Ba₂Ca₂Bi₂Se (barium calcium bismuth selenide) (I4/mmm), free carriers (electrons) | HSE06 with spin–orbit coupling | (PF/τ)_max (300 K): 2.6 ×10¹⁰ W/(m K² s)
Cu4In3GaO8 (P-3m1) | r2SCAN | lowest optical phonon frequency at Γ (imaginary shown as negative): 25.13 1/cm | mean phonon thermal conductivity κph at a temperature of 300 K: 9.861 W m⁻¹ K⁻¹ | κL (⊥ c, 300 K): 7.764 W m⁻¹ K⁻¹ | κph ∥ c at 300 K: 14.05 W m⁻¹ K⁻¹ | isotropic average of the lattice thermal conductivity tensor at 300 K in the absence of isotopic disorder: 10.02 W m⁻¹ K⁻¹
Zn₂InCr₃S₈ (zinc indium chromium sulfide) (R3̄m), at 300 K | r2SCAN | frequency below which phonons contribute 50% of κL: 44 1/cm | frequency below which phonons contribute 90% of κL: 146 1/cm
MgInCrS₄ (magnesium indium chromium sulfide) (Imma) | r2SCAN with spin–orbit coupling | magnetic anisotropy constant K: 0.023 MJ/m³ | E_MAE: 0.021 meV per magnetic atom
K₂MnBr₄Cl₂ (I4/mmm) | r2SCAN+U+rVV10 | magnetic moment per atom: 0.00 μB per atom
TlLaSe₂ (thallium lanthanum selenide) (R3̄m) | r2SCAN+rVV10 | enthalpy of formation: -1.65 eV/atom
Pd₅Pt₆Ag intermetallic (Immm) | r2SCAN | average volume per atom: 15.2 Å³ per atom
Y₃Pd₇Au₂ intermetallic (Cmmm) | r2SCAN+rVV10 | average volume per atom: 17.3 Å³ per atom
MnNb₃O₆ (manganese niobium oxide) (C2/m) | r2SCAN+U | avg. Bader vol. (Mn): 10.4 Å^3 | avg. Bader vol. (Nb): 12.0 Å^3 | avg. Bader vol. (O): 12.0 Å^3
chalcostibite CuSbS₂ | BEEF-vdW (remark: without LO-TO splitting) | maximum zone-center phonon frequency (no LO-TO splitting): 316 1/cm; vs experiment: CuSbS2 (orthorhombic chalcostibite, Pnma): highest zone-centre phonon 332 cm⁻¹ (film, Raman spectroscopy)
CaH₄I₂O₁₀·4H₂O (C2/c) | r2SCAN+rVV10 | effective mass of holes at 9° to the bc-plane normal: 7.9 mₑ | hole effective mass along [010]: 18 mₑ | mh* (9° from c): 22 mₑ
In(101) (I4/mmm)/SrSn(010) (Cmcm) | r2SCAN+rVV10 | interface separation energy: 1.03 J/m^2 | shortest interatomic distance across the interface: 3.03 angstrom | contact potential Vc: 1.86 eV
LiBH₄ (Pnma), hole-type charge carriers | HSE06 with spin–orbit coupling | thermopower S with 1e+18 carriers/cm³ at 300 K: 659 uV/K | thermopower S with 1e+19 carriers/cm³ at 300 K: 462 uV/K | thermopower S with 1e+20 carriers/cm³ at 300 K: 278 uV/K | thermopower S with 1e+21 carriers/cm³ at 300 K: 156 uV/K
TiSn₃S₃Se₅ (P3m1), -0.8% uniaxial strain along [1-100] | optB88-vdW | strain energy: 0.440 meV/atom | stress along the uniaxial loading direction (positive for tension): -0.827 GPa
AgGaMo₂O₈ (silver gallium molybdenum oxide) (P3̄m1) | r2SCAN shifted to the HSE06 gap | direct absorption onset at α = 1 μm⁻¹: 4.69 eV | computed blueshift of the absorption onset from the bandgap: 0.08 eV | direct absorption onset at α = 10 μm⁻¹: 4.88 eV | α_direct at λ = 589 nm: 0.00 per μm | ideal solar conversion efficiency of a 0.5 micron thick PV cell without phonon-assisted absorption: 0.0 %
full-Heusler ScPd₂Sn(100), terminated by a half-occupied layer of Pd, with ScSn beneath | r2SCAN | specific surface energy: 1.46 J/m^2
ZnGa2Se3S (P1) | r2SCAN (remark: signs depend on the cell's orientation) | r41: 3.14 pm/V | r52: 3.11 pm/V | r63: 3.07 pm/V | r51: -0.42 pm/V | r43: 0.40 pm/V | r23: 0.35 pm/V
Sb(0001) on a NaTaO₃(120) substrate | r2SCAN+rVV10 | separation between the metal and substrate slabs: 2.51 angstrom
Fe₂TiO₅ (iron titanium oxide) (C2/c) | GW (G₀W₀@r2SCAN) | computed min. direct gap: 2.73 eV | computed electronic band gap Eg with SOC included: 2.68 eV | quasiparticle residue at the top of the valence band: 0.71 | renormalisation factor Z at the conduction-band minimum: 0.66; vs experiment: Fe2TiO5 (Cmcm): band gap 2.2 eV (n-type); Fe2TiO5 (alloy, Cmcm): smallest direct gap 2.16 eV (diffuse reflectance)
LaCu2F6 (C2/m) | r2SCAN | magnetic moment per atom: 0.11 μB per atom
FeCu₇ intermetallic (Fm3̄m) | PBEsol (remark: not the ground state) | lowest optical phonon frequency at Γ (imaginary shown as negative): 117.2 1/cm
NiV₂Se₄S₂ (C2/m) | r2SCAN+rVV10 | absorptive part ε2 of the interband dielectric function averaged from 800 to 2500 nm: 12
Cu₃TaSe₃S(022̄1) (R3m) | r2SCAN (remark: may be polar) | specific surface energy: 0.70 J/m^2
U₃Si (uranium silicide) (I4/mmm) | PBEsol | D_calc: 16.76 g/cm³ | energy above the lowest-energy combination of other phases: 8 meV/atom | Fermi-level density of states: 2.05 per eV per atom; vs experiment: U3Si (I4/mcm): density 15.6 g/cm³